Computed values

* SrGePN3 (C2): r2SCAN meta-GGA enthalpy of formation -0.8 eV/atom
* NbSe2Cl2 (P-1), F on Cl's site, site 2i at 0.16 0.99 0.78: HSE06 hybrid DFT (remark: further charges may be stable) charge-state transition level (1+/0) referenced to the VBM 0.07 eV, charge-state transition level (1+/0) under the CBM 1.81 eV
* K2CdSb(SH)S3 (P-1): r²SCAN+rVV10 volume 25 Å^3/atom
* ZnInAsSe (R3m): r²SCAN+SOC (remark: The undoped crystal's own electrons and holes change the coefficient by 10 μV/K or more up to 10¹⁹ per cm³ at 900 K, and the second set's often at heavier doping and lower temperature too. Those values hang on the gap, and on giving electrons and holes the same relaxation time. r2SCAN usually makes a gap too narrow. HSE06 gives these bands a gap of 0.90 eV) intrinsic thermopower at 300 K -534 μV K⁻¹, intrinsic thermopower at 600 K -319 μV K⁻¹, intrinsic thermopower at 900 K -222 μV K⁻¹
* gray As (R-3m), uniaxial strain ∥ [11-20]: +3%: HSE06+D3(BJ) computed band gap 0.0 eV; vs measured: unstrained As (Cmce): band gap 0.29 eV (quoted from a scanning tunnelling study)
* CdAl2P4H4 (I-4): HSEsol computed E_g^dir 3.42 eV, mass density 2.54 g cm⁻³, energy relative to the most stable decomposition products 13 meV per atom
* AgGa2AsSe2 (I-4m2): AMSET without the carriers' screening of phonons (r²SCAN's bands fitted to HSE06's, with spin-orbit coupling) relative contribution of polar optical phonons to electron scattering in the pure crystal at 300 K 97 %, n-type power factor anisotropy at 300 K (AMSET, best-axis peak over worst-axis value at the same doping) 1.4, AMSET power factor at 300 K and optimal electron doping along the most favourable axis 5.6 μW/(cm K²), electron conductivity σ_n at 300 K (10¹⁹ electrons/cm³, AMSET) 766 S/cm, μ_e (n = 10¹⁹ cm⁻³, 300 K, AMSET) 478 cm² V⁻¹ s⁻¹
* As2S2Se (Pnnm): PET-OMat-S (machine-learned potential) volume 24 Å^3/atom
* Ta3Se2 (I4/mmm): DFT (PBEsol) enthalpy of formation -0.5 eV/atom
* Ca2PtAg (Fm-3m): r2SCAN meta-GGA interband ε_2 at 0.5 eV 32, interband ε_2 at 0.75 eV 15, interband ε_2 at 1 eV 17, interband ε_2 at 1.25 eV 14, interband ε_2 at 1.5 eV 21, interband ε_2 at 2 eV 11
* Tl3Y3NpSe8 (R-3m): r²SCAN+rVV10 shifted to the HSE06 gap n(0) 2.59, ε_∞ 6.69, real part of the complex refractive index at 589 nm 2.83, long-wavelength birefringence 0.002, Δn(589 nm) 0.064, photon energy hν at the 1 per micron onset of direct absorption 2.19 eV
* Ca3InP3 (Pnma), Cr on In's site, in the growth that favours it most: r²SCAN with HSE06 band edges energy of defect formation with the Fermi level at the gap centre 0.40 eV
* ScMgNi4 (F-43m): r2SCAN meta-GGA real part of the dielectric constant at a wavelength of 633 nm -11, imaginary permittivity ε″ at 633 nm 15
* Pd5Pt5Al2 (C2/m): r2SCAN meta-GGA Pd 4d contribution to N(E_F) in states per eV per Pd atom 0.69, Pt 5d contribution to N(E_F) in states per eV per Pt atom 0.79, Al 3p contribution to N(E_F) in states per eV per Al atom 0.13
* LuNi7O12 (Im-3): r2SCAN meta-GGA maximum local moment m_max 0.92 Bohr magnetons, magnetic polarization J 0.45 T, absolute spin polarisation at the Fermi level 53 %, energy change from FM to the most stable non-FM ordering 5 meV per magnetic atom
* FrGdCdSe3 (Cmcm): r²SCAN+rVV10 mean atoms-in-molecules (AIM) basin volume for Fr 42.4 Å^3, mean atoms-in-molecules (AIM) basin volume for Gd 17.6 Å^3, mean atoms-in-molecules (AIM) basin volume for Cd 20.1 Å^3, mean atoms-in-molecules (AIM) basin volume for Se 37.6 Å^3